First-principles data

ScCo4Sn2Ge4 (space group I-42m, no. 121) | r2SCAN meta-GGA | Co quadrupolar coupling magnitude: 23.6 MHz | maximum cobalt nuclear quadrupole resonance (NQR) frequency: 4.96 MHz | zz component of the Sn electric-field-gradient tensor in its principal axis system: 27.6 ×10²¹ V/m² | Sn quadrupolar asymmetry parameter η_Q: 0.28 | zz component of the Ge electric-field-gradient tensor in its principal axis system: -15.7 ×10²¹ V/m² | Ge quadrupolar asymmetry parameter η_Q: 0.07
Ba2(O2)F2 (space group C2/m, no. 12), (110)-oriented surface, outermost layer BaF, subsurface O, from the bulk band edges | HSE06 hybrid DFT | surface electron affinity χ: -1.23 eV
Sr4Mg5La (space group P4/mmm, no. 123) | HSE06 hybrid DFT | N(E) within ~0.2 eV of E_F: 0.826 states/eV per atom
WO(P2O7) (space group Pnma), holes | r2SCAN + spin-orbit coupling (remark: The holes are so heavy that they may hop rather than move in bands, which the calculation assumes) | largest ratio of power factor to scattering time at 300 K: 4.3 ×10¹⁰ W/(m K² s) | largest ratio of power factor to scattering time at 600 K: 5.3 ×10¹⁰ W/(m K² s) | largest ratio of power factor to scattering time at 900 K: 5.4 ×10¹⁰ W/(m K² s)
zinc gallium zirconium indium oxide glass (Ga/(Zn+Ga+Zr+In) = 0.25, Zr/(Zn+Ga+Zr+In) = 0.2, In/(Zn+Ga+Zr+In) = 0.06) | r2SCAN+rVV10 (remark: a learned potential made the glass) | mean Born effective charge (BEC) on gallium atoms: 2.92 e | mean Born effective charge (BEC) on indium atoms: 3.30 e | mean Born effective charge (BEC) on oxygen atoms: -2.17 e | mean Born effective charge (BEC) on zinc atoms: 2.13 e | mean Born effective charge (BEC) on zirconium atoms: 4.93 e
VS3 (space group P21/m, no. 11) | r2SCAN+rVV10 | crystal density: 3.43 g cm⁻³ | signed distance to the hull of all other phases (positive above): 23 meV atom⁻¹ | crystal binding energy relative to isolated atoms: 4.33 eV atom⁻¹
TbFe4Al9Si6 (space group P42/nmc, no. 137) | r2SCAN meta-GGA | nearest-neighbour Fe–Si distance: 2.29 Å | nearest-neighbour Fe–Al distance: 2.42 Å | nearest-neighbour Tb–Al distance: 2.97 Å
TiMoCo6 (space group P4/mmm), neutral Ti-on-Co antisite (next to 8 Co and 4 Ti), 32-atom cell | HISS | N(E) within ~0.4 eV of E_F: 0.295 states/eV per atom
PNF2 (space group Cmc21, no. 36) | HSE06 hybrid DFT | calculated E_g^dir: 7.48 eV
Li4Mn3V(PO4)4 (space group Pm, no. 6) | r2SCAN+U | zz component of the V electric-field-gradient tensor in its principal axis system: 1.08 ×10²¹ V/m² | V quadrupolar asymmetry parameter η_Q: 0.76 | V quadrupolar coupling magnitude: 1.36 MHz | maximum vanadium nuclear quadrupole resonance (NQR) frequency: 0.274 MHz
ZrIrCu (space group Cmcm, no. 63) | r2SCAN meta-GGA | Zr 4d projected DOS at the Fermi level (states/eV per Zr atom): 0.87 | Ir 5d projected DOS at the Fermi level (states/eV per Ir atom): 0.24 | Cu 3d projected DOS at the Fermi level (states/eV per Cu atom): 0.17
RaCeMn2O5 (space group P4/mmm, no. 123) | r2SCAN+U | ε_1 at 633 nm: 4.0 | ε_2 at 633 nm: 0.37
CaO2 (space group Immm, no. 71) | DFT-LDA | cell volume per atom: 12.0 Å^3/atom
NaBa3TaO6 (space group R-3c) | r2SCAN meta-GGA | net magnetic moment μ: 0.00 μ_B/atom
Sc2Zr2BiAs (space group I4mm, no. 107) | r2SCAN meta-GGA | average interband ε₂ between 800 and 2500 nm: 34
TlReF6 (space group C2/m, no. 12) | HSE06 hybrid DFT | calculated E_g^dir: 1.90 eV
Cs3IO5 (space group Cmcm, no. 63), chlorine replacing oxygen, 8g, (x, y, z) = (0.19, 0.75, 0.25), μ_i fixed by the compound's decomposition phases | r2SCAN with HSE06 band edges | formation energy E_f of the defect with charge +1 for a Fermi level at the top of the valence band: 0.87 eV | formation energy E_f of the defect with charge 0 for a Fermi level at the top of the valence band: 2.35 eV | formation energy E_f of the defect with charge -1 for a Fermi level at the top of the valence band: 4.79 eV
TlAuH2Cl8 (space group P-1) | r2SCAN+rVV10 | elastic constant C24: -1.1 GPa | elastic constant C25: -0.4 GPa | elastic constant C26: 0.0 GPa | elastic constant C34: -0.5 GPa | elastic constant C35: -2.4 GPa | elastic constant C36: -2.0 GPa
La3YO (space group Pm-3m, no. 221) | r2SCAN+rVV10 | N(E_F): 0.72 per eV per atom
Na3TaSeS3 (space group R3m, no. 160) | r2SCAN+rVV10 | zz component of the Na electric-field-gradient tensor in its principal axis system: -1.09 ×10²¹ V/m² | Na quadrupolar asymmetry parameter η_Q: 0.02 | Na quadrupolar coupling magnitude: 2.74 MHz | maximum sodium nuclear quadrupole resonance (NQR) frequency: 1.37 MHz | zz component of the Ta electric-field-gradient tensor in its principal axis system: 3.11 ×10²¹ V/m² | Ta quadrupolar asymmetry parameter η_Q: 0.00
La2CuSe4 (space group P21/m, no. 11) | r2SCAN+rVV10 | formation energy from the elements: -1.75 eV atom⁻¹
delafossite PrCuO2 | r2SCAN meta-GGA (remark: 4f levels left out) | phonon-induced slope of E_g(T) at 300 K without thermal expansion: -0.59 meV/K | band gap ZPR at fixed lattice parameters: -267 meV | constant-volume vibrational band-gap renormalisation at 300 K: -371 meV
Bi3InS6 (space group P21/m) | r2SCAN+rVV10 | 3p-projected electron count per S site in the occupied bands: 4.6 | occupied S 3p band centre relative to the VBM: -2.80 eV
Na2SrGeS4 (space group R3c, no. 161) | HSE06 hybrid DFT | cell volume per atom: 23.6 Å^3/atom [lab value: volume 23.15 Å³/atom (296 K, diffraction)]
LuPd2Si (space group Pnma, no. 62) | r2SCAN meta-GGA | R(450 nm): 48 % | R(550 nm): 52 % | R(633 nm): 52 % | R(650 nm): 51 %
Fr3GaO3 (space group C2/m) | HSE06 hybrid DFT | calculated electronic band gap: 3.54 eV
Au3TaS3Te (space group R3m, no. 160) | DFT (PBEsol) (remark: without LO-TO splitting) | highest-frequency Γ mode without LO–TO splitting: 380 cm⁻¹
Cs2KRh(CN)6 (space group P21/c, no. 14), free holes | HSE06 + spin-orbit coupling (remark: The holes are so heavy that they may hop rather than move in bands, which the calculation assumes) | largest ratio of power factor to scattering time at 300 K: 0.83 ×10¹⁰ W/(m K² s) | largest ratio of power factor to scattering time at 600 K: 0.68 ×10¹⁰ W/(m K² s) | largest ratio of power factor to scattering time at 900 K: 0.72 ×10¹⁰ W/(m K² s)
CeCuInS3 (space group Cmcm, no. 63) | r2SCAN meta-GGA | m_e* (DOS): 18 m0 | effective density of states in the conduction band at 300 K: 2e+21 cm⁻³ | energy of the next conduction band above the lowest one: 0.00 eV | hole effective mass m_p*: 0.93 m0 | valence band DOS mass: 0.96 m0 | hole effective density of states (Nv) at 300 K: 2.3e+19 cm⁻³
MgO(100) (Fm-3m) with a BaS3(100) (P-421m) overlayer, lattice match 2 | r2SCAN+rVV10 | work of interfacial separation: 0.342 J/m^2 | minimum distance across the interface d_min: 2.65 Å | interface dipole barrier: 0.369 eV
Ba2TeF2 (space group I4/mmm) | r2SCAN+rVV10 | nearest-neighbour Ba–F distance: 2.64 Å | nearest-neighbour Ba–Te distance: 3.67 Å
MnCoNbSi2 (space group I-4m2, no. 119), with the lattice vectors of MnCoZrSi2 | HSE06 hybrid DFT | N(E) within ~0.2 eV of E_F: 0.244 states/eV per atom | spin polarisation in the vicinity of the Fermi level: -47.13 % | highest spin moment of any atom: 3.414 Bohr magnetons